Computed values

Ba2BiAsO2Te3 in Cm; DFT (PBEsol); E_form: -1.39 eV atom⁻¹
Zr5Al4 in P63/mcm; PET-OMat-S (machine-learned potential); E_form: -0.43 eV atom⁻¹; vs measured: formation enthalpy = -468 kJ/mol (Knudsen effusion)
TiTaGe in I4/mmm; DFT (PBEsol); E_form: -0.51 eV atom⁻¹
KRh2As2 in I4/mmm; r2SCAN meta-GGA; E_form: -0.71 eV atom⁻¹
TlCaVO4 in P21/m; r2SCAN+rVV10; E_form: -2.53 eV atom⁻¹
PtSe2 in Pa-3; DFT-LDA (remark: doubtful: it includes the strain energy of another functional's geometry); E_form: -0.25 eV atom⁻¹
TiRh2Ni in P4/mmm; r2SCAN+rVV10; E_form: -0.62 eV atom⁻¹
InAlNbTe5 in P-1; r2SCAN+rVV10; E_form: -0.46 eV atom⁻¹
CaScPd6 in P4/mmm; r2SCAN meta-GGA; E_form: -0.69 eV atom⁻¹
Ca2Ir2Si2C in C2/m; r2SCAN meta-GGA; E_form: -0.71 eV atom⁻¹
ordered BaIn0.5Ga3.5 in P-4m2; r2SCAN meta-GGA; E_form: -0.50 eV atom⁻¹
Ge2Se3 in R-3m; r2SCAN+rVV10; E_form: -0.20 eV atom⁻¹
ordered Zr0.75Ti0.25Te3 in Cm; PET-OMat-S (machine-learned potential) (remark: doubtful: it includes the strain energy of another functional's geometry); E_form: -0.66 eV atom⁻¹
Ce2HTe2F in P-6m2; r2SCAN meta-GGA; E_form: -2.16 eV atom⁻¹
HgZnSSe in P63mc; DFT-LDA (remark: doubtful: it includes the strain energy of another functional's geometry); E_form: -0.47 eV atom⁻¹
TiIrGeSi in P4mm; HSE06 hybrid DFT; E_form: -0.46 eV atom⁻¹
W2FeRh9 in P4/mmm; r2SCAN meta-GGA; E_form: -0.23 eV atom⁻¹
double perovskite Ba2CaIrO6; r2SCAN meta-GGA; E_form: -2.40 eV atom⁻¹
Cd2Be4Se3Te3 in P3m1; PET-OMat-S (machine-learned potential); E_form: -0.45 eV atom⁻¹
BaRa2PbF8 in P4/mmm; SCAN (remark: doubtful: it includes the strain energy of another functional's geometry); E_form: -3.73 eV atom⁻¹
V4Rh in C2/m; r2SCAN meta-GGA; E_form: -0.25 eV atom⁻¹
Pt4Cu3Ga in I4/mmm; r2SCAN meta-GGA; E_form: -0.36 eV atom⁻¹
Ce3Ni2Ga2 in Pbcm; r2SCAN meta-GGA; E_form: -0.51 eV atom⁻¹
TlCu3O2 in P2; DFT (PBEsol); E_form: -0.40 eV atom⁻¹